r²SCAN+rVV10 run on rhombohedral Ca₂CuZn [R3m, rhombohedral] finished: unscreened plasma frequency = 4.96 eV, root-mean-square Fermi velocity = 6.66 ×10⁵ m/s, λ × ρ_0 = 14.3 ×10⁻¹⁶ Ω m², smallest principal plasma frequency = 4.69 eV, Drude plasma energy (maximum over directions) = 5.09 eV, resistivity–mean free path product along the best axis = 13.7 ×10⁻¹⁶ Ω m²
r2SCAN run on β-Li3TaO4 [C2/c] finished: high-frequency dielectric constant = 3.57, ε_ionic = 13.8, refr. index = 1.89, birefringence Δn = 0.108, normal-incidence reflectivity from ε_∞ = 0.095, electronic polarizability α_e = 8.19 Å³ per formula unit
r2SCAN run on tetragonal MgAgIn [I4mm, tetragonal] finished: principal EFG component V_zz at the In site = -10.6 ×10²¹ V/m², In-site field-gradient asymmetry parameter = 0.00, magnitude of e²qQ/h at the In site = 197 MHz, highest ν_NQR(In) = 32.9 MHz
vdW-DF3-opt1 run on epsilon-Fe finished: volume per atom = 9.8 A^3/atom; vs lab value: Fe (Im-3m): volume = 11.76 Å³/atom (298 K, diffraction)
RPA+ on r²SCAN's orbitals run on HfZrO₄, migration of the Al interstitial, ordered ferroelectric, charge state +3 (remark: this method missed its lab check) finished: migration energy barrier in the [1 0 0] direction = 2.19 eV
r2SCAN run on TiNb3CN3 [P3m1], -0.8% biaxial strain in the (0001) plane finished: calculated band gap = 0.00 eV
r²SCAN + SOC run on monoclinic Cu₂ZnSiTeS₃ [Cm, monoclinic], n-type carriers finished: 600 K Seebeck coefficient when doped to 1e+18 carriers per cubic centimeter = -460 μV K⁻¹, 600 K Seebeck coefficient when doped to 1e+19 carriers per cubic centimeter = -274 μV K⁻¹, 600 K Seebeck coefficient when doped to 1e+20 carriers per cubic centimeter = -135 μV K⁻¹, 600 K Seebeck coefficient when doped to 1e+21 carriers per cubic centimeter = -68 μV K⁻¹
r2SCAN run on orthorhombic Y₂PtAuIn₄ [Amm2, orthorhombic] finished: mean atoms-in-molecules (AIM) basin volume for Y = 16.9 Å3, mean atoms-in-molecules (AIM) basin volume for Pt = 27.0 Å3, mean atoms-in-molecules (AIM) basin volume for Au = 26.9 Å3, mean atoms-in-molecules (AIM) basin volume for In = 22.7 Å3
vdW-DF3-opt2 run on cubic Te [Pm-3m, cubic], under an applied pressure of 6 GPa finished: volume per atom = 29.4 A^3/atom; vs lab value: Te (P3121) at ambient pressure: volume = 33.99 Å³/atom (diffraction)
r2SCAN run on rhombohedral InMo₂O₂ [R-3m, rhombohedral] finished: net magnetization = 0.00 μ_B/atom
r²SCAN + SOC run on hexagonal CuAuGa₂O₄ [P-6m2, hexagonal] finished: valence-band spin splitting = 5 meV, k-linear spin-splitting coefficient of the valence band = 0.07 eV Å, spin-splitting energy ΔE (CB) = 0.00 meV
r²SCAN+U run on Ba2TaMoO6 [Fm-3m] finished: shear modulus = 99.1 GPa, Young's modulus E = 249 GPa, Poisson ratio (ν) = 0.26, density = 7.71 g cm⁻³, K = 169 GPa, A^U = 0.19